DFT results

Q: What does r2SCAN+rVV10 give for hexagonal LaCmCl₆ (P-6)?
A: The calculated energy gap is 3.97 eV.

Q: What does SOGGA give for monoclinic Cu₄AgRu₃ (Cm)?
A: The mean density of states in a window of roughly ±0.2 eV centred on E_F is 0.789 states/eV per atom.

Q: What does r2SCAN give for orthorhombic B₂O₃ (Pbcn)?
A: The magnetic moment per atom is 0.00 μB/atom.

Task: estimate the r2SCAN result for Ag2AuGa (Pnma).
Answer: absorptive part of the interband relative permittivity at 0.5 eV 109, absorptive part of the interband relative permittivity at 0.75 eV 80, absorptive part of the interband relative permittivity at 1 eV 48, absorptive part of the interband relative permittivity at 1.25 eV 24, absorptive part of the interband relative permittivity at 1.5 eV 15 and absorptive part of the interband relative permittivity at 2 eV 13

Q: What does r2SCAN0 give for monoclinic ordered Cs₀.₄Li₀.₆Br (C2/m)?
A: The calculated energy gap is 6.62 eV.

Q: What does HSE06 give for Cl on O's site in α-PbO (P4/nmm) (remark: further charges may be stable)?
A: The (0/+) defect level above the top of the valence band is 1.94 eV and the (0/+) defect level below the bottom of the conduction band is 0.02 eV.

Task: estimate the r2SCAN result for hexagonal CaNaP (P-62m).
Answer: ΔH_f -0.97 eV atom⁻¹

Q: What does r2SCAN+rVV10 give for Ta₀.₅₈Si₀.₂₅Hf₀.₁₇O₂.₂₉ glass (remark: a learned potential made the glass)?
A: The amorphous limit of thermal conductivity (Cahill–Pohl) at 300 K is 0.73 W m-1 K-1, the high-temperature amorphous limit of thermal conductivity (Cahill–Pohl) is 0.78 W m-1 K-1, the longitudinal elastic wave speed is 3.86 km s⁻¹ and the transverse sound velocity v_t is 2.25 km s⁻¹.

Task: estimate the PBEsol result for a Ni-on-Fe substitution in tetragonal Pt₂FeTa (P4/mmm) (1 of 8 replaced).
Answer: ΔE_sub -0.21 eV

Task: estimate the r2SCAN result for orthorhombic Ni₃Co₄ (011) (Immm) (outermost layer a half layer of Ni, subsurface Ni and Co).
Answer: E_surf 2.69 J/m²

Q: What does r2SCAN give for Ti3Pd4In (Pmma)?
A: The Bader volume averaged over Ti sites is 10.8 Å³, the Bader volume averaged over Pd sites is 19.7 Å³ and the Bader volume averaged over In sites is 16.7 Å³.

Q: What does r2SCAN+D3(BJ) give for Nb3TeSe (Fmm2)?
A: The ΔH_f is -0.56 eV atom⁻¹.

Task: estimate the r2SCAN result for the (111) surface of Co2FeSi (Fm-3m) (ending in Co over Si and, on the other side, ending in Fe over Co).
Answer: mean E_surf 2.68 J/m² and isotropic part of the mean tensile surface stress 3.5 N/m

Q: What does r2SCAN give for Ti5TaC5 (C2/m)?
A: The DOS at E_F with SOC is 0.34 per eV per atom and the cohesive energy including spin-orbit coupling is 7.19 eV atom⁻¹.

Q: What does r2SCAN shifted to the HSE06 gap give for trigonal PbAgCsF₆ (P312)?
A: The index of refraction at 589 nm for light polarized perpendicular to the c-axis is 1.51 and the refractive index along the c axis at 589 nm is 1.48.

Task: estimate the r2SCAN+rVV10 on a learned potential's paths result for interstitial Se diffusion in zinc-blende HgSe (F-43m) (path: the easiest).
Answer: migration energy 0.09 eV

Q: What does LDA give for Cs2GeCl3Br (I4mm) (on the lattice of Cs2SnCl3Br)?
A: The conduction-band effective mass is 0.28 m₀.

Q: What does r2SCAN give for tetragonal NiSmSb₂ (P4/nmm)?
A: The ρλ figure of merit along the worst transport axis is 39.5 ×10⁻¹⁶ Ω m².

In experiments on MnB2 (P6/mmm), the ordered moment is 2.6 μB (powder, for Mn, neutron diffraction) and the saturation moment per atom is 0.0833 μB (AlB2 type, bulk magnetic measurements).
Task: estimate the r2SCAN result for AlB2-type MnB₂ (P6/mmm).
Answer: maximum local magnetic moment 2.90 μ_B, magnetization 0.00 T, magnitude of the spin polarization at the Fermi level 0.00 % and energetic preference for ferromagnetism over the lowest-lying alternative ordering -212 meV per magnetic atom

Q: What does AFQMC on cohesion (against r2SCAN+rVV10) give for rock-salt SrO (Fm-3m)?
A: The AFQMC correction to E_coh is -0.23 eV atom⁻¹.

Q: What does HSE06 give for orthorhombic PbCa₃H₂ (Cmcm)?
A: The calculated minimum vertical gap between the valence and conduction bands is 0.51 eV, the calculated band gap in the presence of spin-orbit coupling is 0.26 eV and the calculated lowest direct bandgap including spin-orbit interaction is 0.26 eV.

Q: What does r2SCAN give for monoclinic Ta₂Sr₃O₈ (110) (C2/c) (outermost layer SrO₂, subsurface O)?
A: The energy of occupied surface states above the valence band maximum is 0.15 eV, the surface LUMO depth below the bulk conduction band minimum is 0.46 eV and the azimuthally averaged tensile surface stress is 0.0 N/m.

Q: What does r2SCAN give for glassy Zr₀.₅₁Y₀.₄₉ (remark: a learned potential made the glass; some cells are partly ordered)?
A: The c_v (harmonic, 500 K) is 0.274 J g⁻¹ K⁻¹ and the c_v (harmonic, 600 K) is 0.275 J g⁻¹ K⁻¹.

Q: What does r2SCAN give for Cd2P3I (C2/c)?
A: The elastic stiffness constant C46 is -4.3 GPa.